DFT results

r²SCAN+rVV10 run on K2GeSe3 (space group C2/m, #12) finished: electron effective mass = 0.87 m_e
DFT (r2SCAN) run on TiCu2 (space group P4/nmm, #129) finished: formation energy = -0.07 eV/atom
r²SCAN+rVV10 run on Ta3TeCl7 (space group P-3m1) finished: field gradient Vzz (Ta) = -15.9 ×10²¹ V/m², field gradient's asymmetry (Ta) = 0.32, quadrupole coupling size (Ta) = 1216 MHz, highest NQR line (Ta) = 258 MHz, field gradient Vzz (Te) = 5.24 ×10²¹ V/m², field gradient's asymmetry (Te) = 0.00
DFT (r2SCAN) run on YB12 (space group Fm-3m, #225) finished: permittivity at 633 nm (ε1) = 8.4, permittivity at 633 nm (ε2) = 5.3
DFT (r2SCAN) run on hexagonal TaSi2, (22-43) slab finished: surface energy = 2.23 J/m2
DFT (r2SCAN) run on BaSiSe3 (space group Pnma, #62), (100) slab finished: surface energy = 0.38 J/m2
DFT (r2SCAN) run on La4Al2O9 (space group P2_1/c, #14) finished: volume = 15.8 Å³/atom
DFT (r2SCAN) run on Mg6AlBi (space group Amm2, #38) (remark: metallic, and in good metals electrons carry most of the heat) finished: bulk over shear modulus = 2.78, longitudinal sound speed = 4.31 km/s, transverse sound speed = 2.12 km/s, mean sound speed = 2.38 km/s, Debye temperature = 251 K, minimum lattice thermal conductivity = 0.59 W/(m K)
DFT (r2SCAN) run on Ba4SnSb (space group I4mm, #107) (remark: the magnetic order is undecided) finished: magnetic moment = 0.11 μB/atom
DFT (r2SCAN) run on ZrAl2 (space group Cmmm, #65) finished: formation energy = -0.55 eV/atom [measured: ZrAl2 (P63/mmc): formation enthalpy -147 kJ/mol, or -0.508 eV per atom (at 298 K, from a review of thermodynamic studies)]
r²SCAN+rVV10 run on NpOI (space group P4/nmm, #129) finished: electron mass (in the ab plane) = 6.2 m_e
DFT (r2SCAN) run on Hg6S2SeTe3 (space group P3m1, #156) finished: density = 7.617 g/cm³, mean distance to the nearest neighbour = 2.670 Å, lattice constant a = 4.454 Å, mean distance from the Hg site to its 4 nearest neighbours = 2.737 Å
DFT (r2SCAN) run on BaSr2Al6 (space group P6/mmm) finished: volume = 29.5 Å³/atom
DFT-PBEsol run on Zr2Co3NiSi4 (space group C222, #21) finished: bulk modulus = 196 GPa
DFT (r2SCAN) run on La2Ag3 (space group I4/mmm, #139) finished: permittivity at 633 nm (ε1) = -5.1, permittivity at 633 nm (ε2) = 17
DFT (r2SCAN) run on Ni2Rh (space group Cmcm) finished: shear modulus = 107 GPa, Young's modulus = 276 GPa
DFT (r2SCAN) run on La2PdAl7 (space group P-4m2) finished: electrons per atom (filled shells, Al 3p) = 2.1, band centre from the Fermi level (filled shells, Al 3p) = -3.12 eV
r²SCAN+rVV10 shifted to the HSE06 gap run on K4Au2BiAs (space group Amm2, #38) finished: refractive index at 589 nm (along a) = 3.85, refractive index at 589 nm (along b) = 2.83, refractive index at 589 nm (along c) = 4.17
DFT (r2SCAN) run on YSc5 (space group P-62m, #189) finished: magnetic moment = 0.68 μB/atom
r²SCAN+rVV10 run on Tl2InSbBr6 (space group R3, #146) finished: distance to the next valence band = 0.97 eV
r²SCAN+U run on CaFeSbO5 (space group C2/c, #15) finished: sizes of spin moments (with spin-orbit coupling, Fe) = 3.77 μB
DFT-PBEsol run on ScBiS2 (space group C2/c, #15), uniaxial [010] strain of -1.6% finished: lowest optical phonon at the zone centre (negative if imaginary) = 35.15 cm⁻¹
r²SCAN shifted to the HSE06 gap run on SrTi2F10 (space group C2/c, #15) finished: refractive index at long wavelengths = 1.62, electronic permittivity = 2.61, refractive index at 589 nm = 1.64, birefringence at long wavelengths = 0.035, birefringence at 589 nm = 0.038, Abbe number = 46
DFT-PBEsol run on Zr7N8 (space group P-1), dilute Fe solute finished: heat of solution of Fe on Zr's site = 0.96 eV, heat of solution of Fe on Zr's site at saturation = 1.19 eV, change of volume by one atom of Fe on Zr's site = -3.3 Å³
DFT (r2SCAN) run on body-centered cubic Nb, +1.6% isotropic strain within the (110) plane finished: density of states within about 0.2 eV of the Fermi level = 1.487 states/eV per atom, mean Fermi velocity = 5.652 10⁵ m/s, energy relative to the unstrained cell = 2.816 meV/atom, mean in-plane stress, positive in tension = 1.462 GPa
MEAM (force field) run on SiC (space group P-4m2, #115), +1% isotropic strain within the (001) plane finished: energy relative to the unstrained cell = 3.236 meV/atom, mean in-plane stress, positive in tension = 4.892 GPa
DFT-PBEsol run on ZrTiNi2Ge4 (space group P4mm, #99) finished: formation energy = -0.59 eV/atom
r²SCAN + SOC run on CoNi2Ir3 (space group C2/m) finished: magnetic anisotropy constant = 11.2 MJ/m³, magnetic anisotropy energy = 1.8 meV per magnetic atom, magnetic anisotropy field = 38 T, magnetic hardness parameter = 5.05, bound on the energy product = 110 kJ/m³, spin magnetisation = 0.74 T
DFT (r2SCAN) run on Ta6NbRh (space group Amm2, #38) finished: colour CIELAB (L*) = 82, colour CIELAB (a*) = -1, colour CIELAB (b*) = 5, colour CIELAB (C*) = 5
DFT (r2SCAN) run on SrCaAu3 (space group Cmcm, #63) finished: absorption of a small sphere in water (400 to 700 nm) = 27 μm²/μm³, absorption of a small sphere in water (700 to 1350 nm) = 11 μm²/μm³
r²SCAN with HSE06 band edges run on AgTaO3 (space group R-3c, #167), F atom occupying an O lattice site (remark: further charges may be stable) finished: transition level above valence band (+1/0) = 3.37 eV, transition level below conduction band (+1/0) = 0.00 eV
DFT (r2SCAN) run on Y2ZrIr4Ge3 (space group P-4m2, #115) finished: shear modulus = 50.3 GPa, Young's modulus = 137 GPa, Poisson ratio = 0.36, density = 11.3 g/cm³, hydrostatic bulk modulus = 167 GPa, universal anisotropy index = 0.79